r2SCAN+rVV10 predicts that Ce1 Pb3 Se6 Tl2 in C2/m has a 5d-projected electron count per Ce site in the occupied bands of 2.1, a 4f-projected electron count per Ce site in the occupied bands of 1.0, a Ce 4f-band center vs. VBM (occupied states) of -1.00 eV, a 4p-projected electron count per Se site in the occupied bands of 4.5 and a Se 4p-band center vs. VBM (occupied states) of -2.12 eV.
r2SCAN meta-GGA gives Fe13 Pr6 Zn1 in I4/mcm a total magnetic moment μ_tot excluding 4f electrons of 0.00 μB per formula unit.
SCAN predicts that Cd5 Mg1 Se3 Te3 in Pm (remark: doubtful: it includes the strain energy of another functional's geometry) has an enthalpy of formation of -0.7 eV per atom.
r2SCAN meta-GGA gives Cu2 Ni1 Pd9 in P4/mmm an electric field gradient Vzz at Ni of 6.86 ×10²¹ V/m², a η of the EFG at Ni of 0.00, an abs(CQ) for Ni of 26.9 MHz, a maximum nickel nuclear quadrupole resonance (NQR) frequency of 13.4 MHz, an electric field gradient Vzz at Cu of 0.19 ×10²¹ V/m² and a η of the EFG at Cu of 0.00.
r2SCAN meta-GGA gives Sm3 Tl5 in Cmcm a modulus of elasticity in shear of 25.1 GPa, an elastic modulus (E) of 66.1 GPa, a Poisson's ratio ν of 0.32, a crystallographic density Dx of 11.1 g/cm3, a B of 59.6 GPa and a universal anisotropic index of 0.17.
r2SCAN meta-GGA gives Ge1 Mg2 Pt1 Sr1 in I4mm an electric field gradient Vzz at Sr of 6.00 ×10²¹ V/m², a η of the EFG at Sr of 0.00, an abs(CQ) for Sr of 44.3 MHz, a maximum strontium nuclear quadrupole resonance (NQR) frequency of 7.38 MHz, an electric field gradient Vzz at Mg of -0.89 ×10²¹ V/m² and a η of the EFG at Mg of 0.56.
r2SCAN meta-GGA predicts that Mg1 Pt3 in I4/mmm has an electronic density of states at the Fermi level N(EF) of 0.75 per eV per atom.
HSE06 hybrid DFT predicts that ZnIn2Se4 in P-42m (+2% biaxial strain in the (001) plane, other dimensions held) has a calculated band gap Eg of 1.7 eV. Measurements on unstrained ZnIn2Se4 (I-4) find a band gap of 1.82 eV.
r2SCAN meta-GGA predicts that Ag4 Al1 La1 in Cmmm has a ρλ along the worst axis of 19.0 ×10⁻¹⁶ Ω m².
r2SCAN+U predicts that CoGa2O4 in Imma (at 300 K) has a force from third-order IFCs as % of that from second-order IFCs at classical thermal displacements of 16, a % of heat-carrying phonon scattering from 4ph processes of 3 and a coherence contribution to lattice thermal conductivity in percent of 2.
r2SCAN meta-GGA predicts that La1 Mn2 Si3 in Cmcm has a minimum manganese–silicon bond distance d_min of 2.39 Å and a minimum lanthanum–silicon bond distance d_min of 3.14 Å.
r2SCAN+rVV10 gives Ni1 Ta4 Te4 in Pbam a net magnetization of 0.0 μB per atom.